At the r2SCAN level, LaCo2Ga [No. 51] shows an energy above hull of 55 meV/atom, a cohesive energy of 4.35 eV/atom, a states at Fermi level of 0.82 per eV per atom, an unenhanced Sommerfeld coefficient of 7.76 mJ/(mol K²) and a density of 7.40 g/cm³.
At the r2SCAN level, FeRh4Zn2In [No. 123] shows an energy above hull of 25 meV/atom, a cohesive energy of 4.40 eV/atom, a states at Fermi level of 0.35 per eV per atom, an unenhanced Sommerfeld coefficient of 6.56 mJ/(mol K²) and a density of 10.5 g/cm³.
According to r²SCAN+rVV10, Ba4Sb2O [No. 107] has an isochoric heat capacity (50 K) of 100.1 J/(mol K), an isochoric heat capacity (100 K) of 142.1 J/(mol K), an isochoric heat capacity (200 K) of 163.8 J/(mol K), an isochoric heat capacity (298 K) of 169.4 J/(mol K), an isochoric heat capacity (600 K) of 173.6 J/(mol K) and an isochoric heat capacity (1000 K) of 174.3 J/(mol K).
At the r2SCAN level, VMoGaC [No. 164] shows an energy above hull of 53 meV/atom, a cohesive energy of 5.54 eV/atom, a states at Fermi level of 0.42 per eV per atom, an unenhanced Sommerfeld coefficient of 3.92 mJ/(mol K²) and a density of 7.61 g/cm³.
At the r²SCAN+rVV10 level, As4S4 [No. 15] shows an isochoric heat capacity (50 K) of 57.6 J/(mol K), an isochoric heat capacity (100 K) of 107.2 J/(mol K), an isochoric heat capacity (200 K) of 160.8 J/(mol K), an isochoric heat capacity (298 K) of 180.0 J/(mol K), an isochoric heat capacity (600 K) of 194.4 J/(mol K) and an isochoric heat capacity (1000 K) of 197.6 J/(mol K). Experiment gives it a heat capacity of 188.1 J/(mol K) (298.15 K, evaluated from low-temperature).
At the PET-OMAD-S (machine-learned potential) level, ScAgS2 [P-421m] shows an entropy at 298.15 K of 128.40 J/(mol K).
According to r²SCAN+U, BaCo(PO4)2 [No. 148] has a vibrational entropy (50 K) of 16 J/(mol K), a vibrational entropy (100 K) of 52 J/(mol K), a vibrational entropy (200 K) of 130 J/(mol K), a vibrational entropy (298 K) of 199 J/(mol K), a vibrational entropy (600 K) of 361 J/(mol K) and a vibrational entropy (1000 K) of 502 J/(mol K).
According to r2SCAN, Ca2Ag3ZnSn4 [P-4m2] has an energy above hull of 43 meV/atom, a cohesive energy of 3.03 eV/atom, a states at Fermi level of 0.30 per eV per atom, an unenhanced Sommerfeld coefficient of 7.0 mJ/(mol K²), a density of 6.55 g/cm³ and a formation energy with spin-orbit coupling of -0.307 eV/atom.
According to PBEsol+DMFT, La2Ni3Ge [No. 166] has an electronic heat capacity coefficient γ of 13.980 mJ/(mol K²).
According to r2SCAN, Ba2CuAu3As4 [No. 115] has an energy above hull of 77 meV/atom, a cohesive energy of 3.58 eV/atom, a states at Fermi level of 0.41 per eV per atom, an unenhanced Sommerfeld coefficient of 9.6 mJ/(mol K²), a density of 9.05 g/cm³ and a formation energy with spin-orbit coupling of -0.612 eV/atom.
At the PBEsol level, NiIr2 [No. 164] shows an entropy at 298.15 K of 102.36 J/(mol K).
According to PET-MAD, harmonic, at constant volume, on a structure that the potential relaxed and DFT didn't, SrY2NiO5 [No. 127] has a harmonic heat capacity at 298 K by a learned potential of 184.5 J/(mol K).
According to r2SCAN, La2Cu3Ga4Sn [No. 115] has an energy above hull of 41 meV/atom, a cohesive energy of 3.93 eV/atom, a states at Fermi level of 0.37 per eV per atom, an unenhanced Sommerfeld coefficient of 8.6 mJ/(mol K²), a density of 7.40 g/cm³ and a formation energy with spin-orbit coupling of -0.518 eV/atom.
According to r2SCAN, PtAg5 [No. 65] has an energy above hull of 14 meV/atom, a cohesive energy of 3.36 eV/atom, a states at Fermi level of 0.24 per eV per atom, an unenhanced Sommerfeld coefficient of 3.42 mJ/(mol K²), a density of 12.07 g/cm³ and a formation energy with spin-orbit coupling of -0.006 eV/atom.
According to r2SCAN, NiAgSb2 [No. 164] has an energy above hull of 42 meV/atom, a cohesive energy of 3.26 eV/atom, a states at Fermi level of 0.32 per eV per atom, an unenhanced Sommerfeld coefficient of 3.08 mJ/(mol K²), a density of 8.27 g/cm³ and a formation energy with spin-orbit coupling of -0.100 eV/atom.
According to r2SCAN, Ir2ZnB [P63/mmc] has an energy above hull of 23 meV/atom, a cohesive energy of 5.77 eV/atom, a states at Fermi level of 0.34 per eV per atom, an unenhanced Sommerfeld coefficient of 3.24 mJ/(mol K²), a density of 15.6 g/cm³ and a formation energy with spin-orbit coupling of -0.270 eV/atom.
According to PBEsol+DMFT, Ba3La6CoCu2 [No. 162] has an electronic heat capacity coefficient γ of 33.01 mJ/(mol K²).
According to r2SCAN, KLaO2 [No. 166] has an isochoric heat capacity (50 K) of 22.0 J/(mol K), an isochoric heat capacity (100 K) of 52.0 J/(mol K), an isochoric heat capacity (200 K) of 80.4 J/(mol K), an isochoric heat capacity (298 K) of 89.6 J/(mol K), an isochoric heat capacity (600 K) of 97.2 J/(mol K) and an isochoric heat capacity (1000 K) of 98.8 J/(mol K).
According to r2SCAN, Ni14RuGe [Amm2] has an energy above hull of 66 meV/atom, a cohesive energy of 4.70 eV/atom, a states at Fermi level of 1.11 per eV per atom, an unenhanced Sommerfeld coefficient of 41.8 mJ/(mol K²) and a density of 9.43 g/cm³.
At the PBEsol+DMFT level, V5TaSiC3 [No. 156] shows an electronic heat capacity coefficient γ of 31.41 mJ/(mol K²).
According to r2SCAN, ZrNi2Pt [No. 63] has an energy above hull of 0.0 meV/atom, a cohesive energy of 5.88 eV/atom, a states at Fermi level of 0.27 per eV per atom, an unenhanced Sommerfeld coefficient of 2.56 mJ/(mol K²), a density of 11.93 g/cm³ and a formation energy with spin-orbit coupling of -0.702 eV/atom.
According to r2SCAN, ordered ScHf0.5Zr1.5N3 [No. 12] has an energy above hull of 10 meV/atom, a cohesive energy of 7.07 eV/atom, a states at Fermi level of 0.26 per eV per atom, an unenhanced Sommerfeld coefficient of 3.72 mJ/(mol K²), a density of 7.39 g/cm³ and a formation energy with spin-orbit coupling of -2.050 eV/atom.
According to r²SCAN+rVV10, Bi6MnTe10 [No. 166] has an isochoric heat capacity (50 K) of 264 J/(mol K), an isochoric heat capacity (100 K) of 371 J/(mol K), an isochoric heat capacity (200 K) of 410 J/(mol K), an isochoric heat capacity (298 K) of 418 J/(mol K), an isochoric heat capacity (600 K) of 422 J/(mol K) and an isochoric heat capacity (1000 K) of 423 J/(mol K).
At the r2SCAN level, Zr2Fe3Rh [No. 194] shows an energy above hull of 71 meV/atom, a cohesive energy of 5.46 eV/atom, a states at Fermi level of 0.76 per eV per atom, an unenhanced Sommerfeld coefficient of 10.68 mJ/(mol K²) and a density of 8.23 g/cm³.